Simulation summary

r2SCAN+rVV10 gives the thallium palladium chloride TlPdCl$_{6}$ [C2/m] an electron mass (along [10−1]) of 1.2 m_e and an electron mass (along [101]) of 7.1 m_e.
r²SCAN predicts that Co2RhTe6 [C2/m] has a colour CIELAB (L*) of 79, a colour CIELAB (a*) of -1, a colour CIELAB (b*) of 3 and a colour CIELAB (C*) of 4.
r²SCAN gives Pd6Cu5Sb [Cmmm] a states at Fermi level with spin-orbit coupling of 0.30 per eV per atom.
r²SCAN predicts that chalcopyrite GaCuSe$_{2}$ has a volume of 21.8 Å³ per atom. Experimentally, it has a volume of 21.76 Å³/atom (293 K, diffraction).
r²SCAN gives intermetallic Ir$_{3}$Zn$_{2}$Ga [Cmmm] a colour CIELAB (L*) of 70, a colour CIELAB (a*) of -1, a colour CIELAB (b*) of -5 and a colour CIELAB (C*) of 5.
r2SCAN+U+rVV10 gives NiNa$_{6}$Br$_{6}$Cl$_{2}$ [Fm$\bar{3}$m] a mean spins with what they induce (Ni) of 2 μB.
r²SCAN gives the (10-1) surface of Ho2Mo2C3 [C2/m] a surface energy of 2.22 J/m².
r²SCAN predicts that intermetallic NiIrGa$_{2}$ [P4/mmm] has an electrons per atom (filled shells, Ga 4p) of 2.3 and a band centre from the Fermi level (filled shells, Ga 4p) of -5.17 eV.
r²SCAN predicts that intermetallic WPd$_{6}$Au [P4/mmm] has a formation energy of -0.11 eV per atom.
r²SCAN gives the strontium yttrium rhodium boride SrYRh$_{6}$B$_{4}$ [Pmmm] a resistivity times mean free path along worst axis of 25.9 ×10⁻¹⁶ Ω m² and a spin polarisation of current of 10 %.
r²SCAN gives Na$_{6}$OTe$_{2}$ [P$\bar{3}$m1] an electron density of states mass of 0.24 m_e, an effective density of conduction states at 300 K of 3e+18 per cm³, a distance to the next conduction band of 1.53 eV, a hole mass of 1.6 m_e, a hole density of states mass of 2.8 m_e and an effective density of valence states at 300 K of 1.2e+20 per cm³.
HSE06 gives S$_\text{i}$ in calcium gallium sulfide CaGa$_{2}$S$_{4}$ [Fddd] a transition level above valence band (+2/0) of 0.83 eV, a transition level below conduction band (+2/0) of 3.12 eV, a transition level above valence band (0/-2) of 2.41 eV and a transition level below conduction band (0/-2) of 1.54 eV.
r2SCAN+rVV10 predicts that Al$_{2}$SrSe$_{2}$S$_{2}$ [Cccm] (absolute temperature 300 K) has a frequency below which heat is carried in 100 nm grains (50%) of 61 cm-1 and a frequency below which heat is carried in 100 nm grains (90%) of 183 cm-1.
r²SCAN gives the lanthanum palladium arsenide LaPd$_{4}$As$_{3}$ [P4/mmm] an electrons per atom (filled shells, As 4s) of 1.6, a band centre from the Fermi level (filled shells, As 4s) of -11.85 eV, an electrons per atom (filled shells, As 4p) of 3.5 and a band centre from the Fermi level (filled shells, As 4p) of -4.33 eV.
GGA-PBEsol gives HgCu$_{2}$SiSeS$_{2}$Te [Cm] (uniaxial [100] strain of -0.5%) an energy relative to the unstrained cell of 0.158 meV/atom and a uniaxial stress, positive in tension of -0.469 GPa.
optB86b-vdW predicts that the hafnium nickel silicide HfNiSi$_{2}$ [Pmn2$_{1}$] (using the NiPtSi$_{2}$ cell parameters) has a density of states within about 0.2 eV of the Fermi level of 0.303 states/eV per atom.